Computed values

BaAl₂O(BO₃)₂ (R32, rhombohedral) by r2SCAN+rVV10 -> mean electron effective mass 0.55 electron masses
alpha-lithium aluminate (R3̄m, rhombohedral) by r2SCAN meta-GGA -> mean electron effective mass 0.53 electron masses
ReO3-type scandium fluoride by DFT (PBE) (remark: doubtful) -> mean electron effective mass 1.67 electron masses
brucite-type ZnH₂O₂ by PBE+D3(BJ) -> mean electron effective mass 0.34 electron masses
B1 barium sulfide, +2% (001) biaxial strain by DFT (PBE) (remark: doubtful) -> mean electron effective mass 0.45 electron masses
antifluorite lithium sulfide (Fm3̄m, cubic) by r2SCAN meta-GGA -> mean electron effective mass 0.40 electron masses
YScIn₂N₄ (P4mm, tetragonal) by DFT (PBE) -> mean electron effective mass 0.30 electron masses
O3-sodium cobalt oxide (R3̄m, rhombohedral), -0.5% (0001) biaxial strain by mBJ -> mean electron effective mass 1.85 electron masses
brannerite-type zinc metavanadate by r2SCAN meta-GGA -> mean electron effective mass 3.83 electron masses
wurtzite MnO (P63mc) by r2SCAN meta-GGA -> mean electron effective mass 0.39 electron masses
ZnTe (F-43m), at 0.5 GPa by WC -> mean electron effective mass 0.08 electron masses [measured: ZnTe (cubic (Td), F-43m) at ambient pressure: electron mass 0.12 m_e (single crystal)]
GaBNP (P3m1, trigonal), +3% (0001) biaxial strain by revPBE -> mean electron effective mass 0.23 electron masses
ordered In₀.₅Al₀.₅N (R3m, rhombohedral), +0.8% (0001) biaxial strain by r2SCAN meta-GGA -> mean electron effective mass 0.16 electron masses
ordered AlAs₀.₅Sb₀.₅ (P3m1, trigonal) by DFT-LDA -> mean electron effective mass 0.11 electron masses
In2O3 (Pbca) by r2SCAN meta-GGA -> mean electron effective mass 0.18 electron masses [measured: In2O3 (Ia-3): electron mass 0.3 m_e (crystalline)]
LiZnF3 (Pm-3m) by DFT (PBEsol) -> mean electron effective mass 0.50 electron masses
GaBP₂ (P3m1, trigonal), +2.4% (0001) biaxial strain by DFT-LDA (remark: doubtful) -> mean electron effective mass 0.34 electron masses
CsK₂La₃S₆ (C2/m, monoclinic) by DFT (PBEsol) (remark: doubtful) -> mean electron effective mass 0.64 electron masses
m-zirconia, P = 6 GPa by DFT (PBE) -> mean electron effective mass 1.36 electron masses
zinc-blende ZnO, -2% (001) biaxial strain by DFT (PBEsol) -> mean electron effective mass 0.12 electron masses [measured: unstrained ZnO (P63mc): electron mass 0.3 m_e]
AlGeTe3 (P-31m) by r2SCAN+D4 -> mean electron effective mass 0.37 electron masses
CaZn2P2 (P-3m1) by PBEsol+D3(BJ) -> mean electron effective mass 0.32 electron masses
CaIn₂P₂ (P6₃/mmc, hexagonal) by r2SCAN, without spin-orbit coupling -> mean electron effective mass 0.29 electron masses
rutile titanium dioxide (P4₂/mnm, tetragonal) by DFT (PBE) (remark: doubtful) -> mean electron effective mass 0.87 electron masses [measured: TiO2 (anatase, I41/amd): electron mass 1 m_e (smallest effective mass, slightly oxygen-deficient)]
GaB₂N₂P (I4̄m2, tetragonal) by DFT (PBEsol) (remark: doubtful) -> mean electron effective mass 0.40 electron masses
zinc-blende Si₀.₅Ge₀.₅ by DFT (PBEsol) -> mean electron effective mass 0.26 electron masses
InAlP2 (P3m1) by DFT (PBE) (remark: doubtful) -> mean electron effective mass 0.14 electron masses
aluminum bromide (AlBr₃) (R3̄, rhombohedral) by r2SCAN meta-GGA -> mean electron effective mass 1.13 electron masses
ordered Al₀.₂₅Ga₀.₇₅N (P4̄3m, cubic) by DFT (PBEsol) -> mean electron effective mass 0.21 electron masses
indium phosphide (InP), -0.75% axial strain in the [001] direction by GLLB-SC -> mean electron effective mass 0.08 electron masses [measured: unstrained InP (zincblende, F-43m): electron mass 0.077 m_e (300 K)]
Li₈PtO₆ (R3̄, rhombohedral) by GLLB-SC -> mean electron effective mass 2.86 electron masses
HfNiGe (F4̄3m, cubic) by PBEsol+SOC -> mean electron effective mass 0.61 electron masses